Computed values

- AgNbMoO6 (P21), gap: G0W0, wavelength: 589, thickness: 500: r2SCAN with independent particles and G0W0's gap, at long wavelengths static refractive index in the independent-particle approximation 2.37, long-wavelength birefringence in the independent-particle approximation 0.132
- Pt (Fm-3m): WC V/N 15.1 A^3/atom [observed: volume = 15.08 Å³/atom (diffraction)]
- hexagonal hafnium nickel germanide HfNiGe (P63mc, No. 186): DFT-r2SCAN magnetic moment 0.00 μ_B/atom
- tetragonal yttrium magnesium silicide YMg2Si2 (P4/mmm, No. 123): DFT-r2SCAN density ρ 3.19 g/cm3, E_hull (compound itself excluded from the hull) 63 meV atom⁻¹, E_coh 3.80 eV atom⁻¹, D(E_F) 0.31 per eV per atom
- tetragonal In2AlSbAs2 (I-4m2, No. 119): DFT-PBEsol lowest ω_opt(Γ) (< 0 if imaginary) 38.47 cm-1
- tetragonal potassium beryllium arsenide KBe4As3 (P4/mmm, No. 123): DFT-r2SCAN magnetic moment 0.00 μ_B/atom
- 3R-LaCuO2, at 16 gigapascals: DFT-PBEsol lowest ω_opt(Γ) (< 0 if imaginary) 106.7 cm-1
- orthorhombic calcium nickel nitride Ca3NiN (Cmcm, No. 63): DFT-r2SCAN formation energy from the elements -0.37 eV atom⁻¹
- monoclinic FePSe (P21/c, No. 14): DFT-r2SCAN density ρ 6.31 g/cm3, E_coh 3.91 eV atom⁻¹ [observed: density = 6.2 g/cm³ (arsenopyrite type, 298 K, X-ray density)]
- cubic Cu4VPCl6 (F-43m, No. 216): r2SCAN+U magnetic moment 0.00 μ_B/atom
- layered hexagonal aluminium nitride, (11-20) surface, t_film = 6.6 Å: DFT (LDA) E_vac − E_CBM 3.03 eV [observed: AlN (P63mc): surface electron affinity = 1.9 eV]
- LuCu (Pm-3m): PBEsol with the coupling to phonons electronic specific heat coefficient γ 2.85 mJ/(mol K²)